In the laboratory, Ba2PbO4 (K2NiF4 type, I4/mmm, Z = 2) shows a unit cell volume of 245.5 Å³.
According to lab measurements, ThCo (Cmcm, 8 atoms per cell, diffraction) has a unit cell volume of 169.3 Å³.
According to lab measurements, CuH8C5NClO2F2 (Pnma, 80 atoms per cell, 200 K, diffraction) has a unit cell volume of 857.2 Å³.
In the laboratory, MnBi (low-temperature phase (LTP), P63/mmc, 4 atoms per cell) shows a unit cell volume of 97.2 Å³.
In the laboratory, Na3B3H4O8 (Cc, 72 atoms per cell, 293 K, diffraction) shows a unit cell volume of 683.8 Å³.
In the laboratory, Ga3Bi5Cl12 (R3c, hexagonal axes, Z = 6, diffraction) shows a unit cell volume of 3623 Å³.
According to lab measurements, U (γ, bcc, Im-3m, 2 atoms per cell, high-temperature phase, stable above 1049 K) has a unit cell volume of 43.8 Å³.
According to lab measurements, V3Ni (Cr3Si type, Pm-3n, 8 atoms per cell) has a unit cell volume of 103.8 Å³.
According to lab measurements, LiI (NaCl structure, Fm-3m, Z = 4, 298 K) has a unit cell volume of 218.5 Å³.
In the laboratory, LiH (fcc, Fm-3m, 8 atoms per cell) shows a unit cell volume of 68.07 Å³.
According to lab measurements, SmFe4P12 (Im-3, 34 atoms per cell, X-ray diffraction) has a unit cell volume of 474.4 Å³.
In the laboratory, C45H27EuO6 (R3, hexagonal axes, Z = 3, 298 K, diffraction) shows a unit cell volume of 2539 Å³.
According to lab measurements, HgS (cinnabar, P3121, 6 atoms per cell) has a unit cell volume of 141.3 Å³.
In the laboratory, TbFe2Ge2 (ThCr2Si2 type, I4/mmm, 10 atoms per cell, powder, X-ray diffraction) shows a unit cell volume of 165.7 Å³.
According to lab measurements, CsMgH3 (R-3m, hexagonal axes, 45 atoms per cell, X-ray and neutron powder diffraction at ambient conditions) has a unit cell volume of 757.7 Å³.
In the laboratory, H6C2SeSBr2 (P21/c, 48 atoms per cell, 100 K, diffraction) shows a unit cell volume of 714.4 Å³.